First-principles data

Task: estimate the r²SCAN+rVV10 result for YPSe₃S in P-1, #2.
Answer: isochoric heat capacity (50 K) 48.0 J/(mol K), isochoric heat capacity (100 K) 88.8 J/(mol K), isochoric heat capacity (200 K) 123.0 J/(mol K), isochoric heat capacity (298 K) 135.6 J/(mol K), isochoric heat capacity (600 K) 145.8 J/(mol K) and isochoric heat capacity (1000 K) 148.2 J/(mol K)

Q: What does r²SCAN+U give for rutile iron(II) fluoride (FeF2)?
A: The isochoric heat capacity (50 K) is 11.4 J/(mol K), the isochoric heat capacity (100 K) is 31.8 J/(mol K), the isochoric heat capacity (200 K) is 55.5 J/(mol K), the isochoric heat capacity (298 K) is 64.5 J/(mol K), the isochoric heat capacity (600 K) is 72.0 J/(mol K) and the isochoric heat capacity (1000 K) is 73.8 J/(mol K).
Experimentally, it has a heat capacity of 68.1 J/(mol K) (298.15 K, evaluated compilation).

Task: estimate the r²SCAN+rVV10 result for Ba₄SrS₅ in Immm, #71.
Answer: isochoric heat capacity (50 K) 94 J/(mol K), isochoric heat capacity (100 K) 179 J/(mol K), isochoric heat capacity (200 K) 227 J/(mol K), isochoric heat capacity (298 K) 239 J/(mol K), isochoric heat capacity (600 K) 247 J/(mol K) and isochoric heat capacity (1000 K) 248 J/(mol K)

Q: What does r²SCAN give for Gd₂GeO₅ in Pnma, #62?
A: The isochoric heat capacity (50 K) is 26.4 J/(mol K), the isochoric heat capacity (100 K) is 68.0 J/(mol K), the isochoric heat capacity (200 K) is 125.6 J/(mol K), the isochoric heat capacity (298 K) is 156.0 J/(mol K), the isochoric heat capacity (600 K) is 185.6 J/(mol K) and the isochoric heat capacity (1000 K) is 194.4 J/(mol K).

Task: estimate the r²SCAN result for LaRu₂Al₂B in P4/mmm, #123.
Answer: isochoric heat capacity (50 K) 26.4 J/(mol K), isochoric heat capacity (100 K) 66.6 J/(mol K), isochoric heat capacity (200 K) 110.4 J/(mol K), isochoric heat capacity (298 K) 127.8 J/(mol K), isochoric heat capacity (600 K) 143.4 J/(mol K) and isochoric heat capacity (1000 K) 147.6 J/(mol K)

Task: estimate the r²SCAN result for MgIrF₆ in P312, #149.
Answer: isochoric heat capacity (50 K) 27.2 J/(mol K), isochoric heat capacity (100 K) 73.6 J/(mol K), isochoric heat capacity (200 K) 135.2 J/(mol K), isochoric heat capacity (298 K) 163.2 J/(mol K), isochoric heat capacity (600 K) 188.8 J/(mol K) and isochoric heat capacity (1000 K) 195.2 J/(mol K)

Task: estimate the r²SCAN result for PdPtF6 in P21/c.
Answer: isochoric heat capacity (50 K) 36.8 J/(mol K), isochoric heat capacity (100 K) 83.2 J/(mol K), isochoric heat capacity (200 K) 138.4 J/(mol K), isochoric heat capacity (298 K) 164.8 J/(mol K), isochoric heat capacity (600 K) 188.8 J/(mol K) and isochoric heat capacity (1000 K) 196.0 J/(mol K)

Task: estimate the r²SCAN+rVV10 result for Sr5P4 in Cmce.
Answer: isochoric heat capacity (50 K) 73.8 J/(mol K), isochoric heat capacity (100 K) 150.3 J/(mol K), isochoric heat capacity (200 K) 199.8 J/(mol K), isochoric heat capacity (298 K) 212.4 J/(mol K), isochoric heat capacity (600 K) 221.4 J/(mol K) and isochoric heat capacity (1000 K) 223.2 J/(mol K)

Q: What does r²SCAN give for SrMg₃TiN₄ in Cm, #8?
A: The isochoric heat capacity (50 K) is 18.9 J/(mol K), the isochoric heat capacity (100 K) is 59.4 J/(mol K), the isochoric heat capacity (200 K) is 128.7 J/(mol K), the isochoric heat capacity (298 K) is 167.4 J/(mol K), the isochoric heat capacity (600 K) is 207.0 J/(mol K) and the isochoric heat capacity (1000 K) is 217.8 J/(mol K).

Task: estimate the r²SCAN+rVV10 result for (HNO₃)(XeF₂) in Pnma, #62.
Answer: isochoric heat capacity (50 K) 49.6 J/(mol K), isochoric heat capacity (100 K) 83.2 J/(mol K), isochoric heat capacity (200 K) 112.0 J/(mol K), isochoric heat capacity (298 K) 131.2 J/(mol K), isochoric heat capacity (600 K) 163.2 J/(mol K) and isochoric heat capacity (1000 K) 180.0 J/(mol K)

Q: What does r²SCAN give for ScTi2N3 in Immm?
A: The isochoric heat capacity (50 K) is 5.4 J/(mol K), the isochoric heat capacity (100 K) is 30.6 J/(mol K), the isochoric heat capacity (200 K) is 81.6 J/(mol K), the isochoric heat capacity (298 K) is 109.8 J/(mol K), the isochoric heat capacity (600 K) is 138.0 J/(mol K) and the isochoric heat capacity (1000 K) is 145.2 J/(mol K).

Q: What does r²SCAN give for CsNaHfO₃ in Cmcm, #63?
A: The isochoric heat capacity (50 K) is 36.6 J/(mol K), the isochoric heat capacity (100 K) is 71.4 J/(mol K), the isochoric heat capacity (200 K) is 108.6 J/(mol K), the isochoric heat capacity (298 K) is 125.4 J/(mol K), the isochoric heat capacity (600 K) is 142.2 J/(mol K) and the isochoric heat capacity (1000 K) is 147.0 J/(mol K).

Task: estimate the r²SCAN+rVV10 result for GaAlSb₂ in P-4m2, #115.
Answer: isochoric heat capacity (50 K) 33.2 J/(mol K), isochoric heat capacity (100 K) 61.6 J/(mol K), isochoric heat capacity (200 K) 85.6 J/(mol K), isochoric heat capacity (298 K) 92.8 J/(mol K), isochoric heat capacity (600 K) 98.0 J/(mol K) and isochoric heat capacity (1000 K) 99.2 J/(mol K)

Q: What does r²SCAN give for Cr23C6-type Hf₃Ni₂₀B₆?
A: The isochoric heat capacity (50 K) is 102 J/(mol K), the isochoric heat capacity (100 K) is 313 J/(mol K), the isochoric heat capacity (200 K) is 536 J/(mol K), the isochoric heat capacity (298 K) is 621 J/(mol K), the isochoric heat capacity (600 K) is 696 J/(mol K) and the isochoric heat capacity (1000 K) is 713 J/(mol K).

Q: What does r²SCAN give for Pb2(C2O4)Cl2 in C2/m?
A: The isochoric heat capacity (50 K) is 69 J/(mol K), the isochoric heat capacity (100 K) is 119 J/(mol K), the isochoric heat capacity (200 K) is 161 J/(mol K), the isochoric heat capacity (298 K) is 182 J/(mol K), the isochoric heat capacity (600 K) is 217 J/(mol K) and the isochoric heat capacity (1000 K) is 234 J/(mol K).

Task: estimate the r²SCAN+rVV10 result for C₅H₁₂ClNO₂ in P2₁, #4.
Answer: isochoric heat capacity (50 K) 48 J/(mol K), isochoric heat capacity (100 K) 90 J/(mol K), isochoric heat capacity (200 K) 143 J/(mol K), isochoric heat capacity (298 K) 187 J/(mol K), isochoric heat capacity (600 K) 300 J/(mol K) and isochoric heat capacity (1000 K) 388 J/(mol K)

Task: estimate the r²SCAN+rVV10 result for Ag₂AlTe₃ in Cc, #9.
Answer: isochoric heat capacity (50 K) 72.6 J/(mol K), isochoric heat capacity (100 K) 111.6 J/(mol K), isochoric heat capacity (200 K) 136.2 J/(mol K), isochoric heat capacity (298 K) 143.4 J/(mol K), isochoric heat capacity (600 K) 148.2 J/(mol K) and isochoric heat capacity (1000 K) 148.8 J/(mol K)

Task: estimate the r²SCAN result for LaCuS₂ in P2₁/c, #14.
Answer: isochoric heat capacity (50 K) 30.4 J/(mol K), isochoric heat capacity (100 K) 62.0 J/(mol K), isochoric heat capacity (200 K) 86.8 J/(mol K), isochoric heat capacity (298 K) 93.2 J/(mol K), isochoric heat capacity (600 K) 98.0 J/(mol K) and isochoric heat capacity (1000 K) 99.2 J/(mol K)

Task: estimate the r²SCAN result for RuSbO₄ in P2₁/c, #14.
Answer: isochoric heat capacity (50 K) 9.6 J/(mol K), isochoric heat capacity (100 K) 37.2 J/(mol K), isochoric heat capacity (200 K) 82.2 J/(mol K), isochoric heat capacity (298 K) 108.6 J/(mol K), isochoric heat capacity (600 K) 136.8 J/(mol K) and isochoric heat capacity (1000 K) 144.6 J/(mol K)

Task: estimate the r²SCAN+rVV10 result for Cu₂CdGeTeSe₃ in Cm, #8.
Answer: isochoric heat capacity (50 K) 78.4 J/(mol K), isochoric heat capacity (100 K) 141.6 J/(mol K), isochoric heat capacity (200 K) 180.8 J/(mol K), isochoric heat capacity (298 K) 190.4 J/(mol K), isochoric heat capacity (600 K) 197.6 J/(mol K) and isochoric heat capacity (1000 K) 198.4 J/(mol K)

Q: What does r²SCAN give for RaAc₂PtO₅ in P4/mbm, #127?
A: The isochoric heat capacity (50 K) is 62.1 J/(mol K), the isochoric heat capacity (100 K) is 117.0 J/(mol K), the isochoric heat capacity (200 K) is 171.0 J/(mol K), the isochoric heat capacity (298 K) is 194.4 J/(mol K), the isochoric heat capacity (600 K) is 215.1 J/(mol K) and the isochoric heat capacity (1000 K) is 221.4 J/(mol K).

Task: estimate the r²SCAN+rVV10 result for La2ZnS4 in Pnma.
Answer: isochoric heat capacity (50 K) 51.8 J/(mol K), isochoric heat capacity (100 K) 105.7 J/(mol K), isochoric heat capacity (200 K) 149.8 J/(mol K), isochoric heat capacity (298 K) 162.4 J/(mol K), isochoric heat capacity (600 K) 171.5 J/(mol K) and isochoric heat capacity (1000 K) 173.6 J/(mol K)

Q: What does r²SCAN give for scandium aluminate (ScAlO3) in R-3, #148?
A: The isochoric heat capacity (50 K) is 4.0 J/(mol K), the isochoric heat capacity (100 K) is 22.0 J/(mol K), the isochoric heat capacity (200 K) is 63.5 J/(mol K), the isochoric heat capacity (298 K) is 88.0 J/(mol K), the isochoric heat capacity (600 K) is 113.5 J/(mol K) and the isochoric heat capacity (1000 K) is 120.5 J/(mol K).

Q: What does r²SCAN give for Pd(BF₄)F in P4/n, #85?
A: The isochoric heat capacity (50 K) is 35.0 J/(mol K), the isochoric heat capacity (100 K) is 69.3 J/(mol K), the isochoric heat capacity (200 K) is 106.4 J/(mol K), the isochoric heat capacity (298 K) is 127.4 J/(mol K), the isochoric heat capacity (600 K) is 156.8 J/(mol K) and the isochoric heat capacity (1000 K) is 167.3 J/(mol K).

Task: estimate the r²SCAN result for Ag₂Mn₂AlS₆ in C2/m, #12.
Answer: isochoric heat capacity (50 K) 70 J/(mol K), isochoric heat capacity (100 K) 151 J/(mol K), isochoric heat capacity (200 K) 228 J/(mol K), isochoric heat capacity (298 K) 251 J/(mol K), isochoric heat capacity (600 K) 268 J/(mol K) and isochoric heat capacity (1000 K) 272 J/(mol K)

Task: estimate the r²SCAN+U result for V₃O₅F in Pmn2₁, #31.
Answer: isochoric heat capacity (50 K) 11.7 J/(mol K), isochoric heat capacity (100 K) 53.1 J/(mol K), isochoric heat capacity (200 K) 128.7 J/(mol K), isochoric heat capacity (298 K) 169.2 J/(mol K), isochoric heat capacity (600 K) 207.9 J/(mol K) and isochoric heat capacity (1000 K) 217.8 J/(mol K)

Task: estimate the r²SCAN result for Ba2B2O5 in P-1.
Answer: isochoric heat capacity (50 K) 44.1 J/(mol K), isochoric heat capacity (100 K) 86.4 J/(mol K), isochoric heat capacity (200 K) 127.8 J/(mol K), isochoric heat capacity (298 K) 152.1 J/(mol K), isochoric heat capacity (600 K) 192.6 J/(mol K) and isochoric heat capacity (1000 K) 210.6 J/(mol K)

Task: estimate the r²SCAN+U result for LaMoO4 in Cmcm.
Answer: isochoric heat capacity (50 K) 23.4 J/(mol K), isochoric heat capacity (100 K) 56.4 J/(mol K), isochoric heat capacity (200 K) 96.6 J/(mol K), isochoric heat capacity (298 K) 117.0 J/(mol K), isochoric heat capacity (600 K) 139.2 J/(mol K) and isochoric heat capacity (1000 K) 145.8 J/(mol K)

Q: What does r²SCAN give for Pr3Si2O8Cl in C2/c?
A: The isochoric heat capacity (50 K) is 49 J/(mol K), the isochoric heat capacity (100 K) is 120 J/(mol K), the isochoric heat capacity (200 K) is 207 J/(mol K), the isochoric heat capacity (298 K) is 255 J/(mol K), the isochoric heat capacity (600 K) is 315 J/(mol K) and the isochoric heat capacity (1000 K) is 336 J/(mol K).

Task: estimate the r²SCAN result for Mg₃InGaO₆ in R3m, #160.
Answer: isochoric heat capacity (50 K) 20 J/(mol K), isochoric heat capacity (100 K) 66 J/(mol K), isochoric heat capacity (200 K) 154 J/(mol K), isochoric heat capacity (298 K) 205 J/(mol K), isochoric heat capacity (600 K) 253 J/(mol K) and isochoric heat capacity (1000 K) 266 J/(mol K)

Task: estimate the r²SCAN result for Ba2YTaO6 in I4/m.
Answer: isochoric heat capacity (50 K) 54 J/(mol K), isochoric heat capacity (100 K) 114 J/(mol K), isochoric heat capacity (200 K) 178 J/(mol K), isochoric heat capacity (298 K) 208 J/(mol K), isochoric heat capacity (600 K) 237 J/(mol K) and isochoric heat capacity (1000 K) 245 J/(mol K)

Task: estimate the r²SCAN result for Ba₆ZrO₈ in Fm-3m, #225.
Answer: isochoric heat capacity (50 K) 102 J/(mol K), isochoric heat capacity (100 K) 202 J/(mol K), isochoric heat capacity (200 K) 302 J/(mol K), isochoric heat capacity (298 K) 336 J/(mol K), isochoric heat capacity (600 K) 363 J/(mol K) and isochoric heat capacity (1000 K) 370 J/(mol K)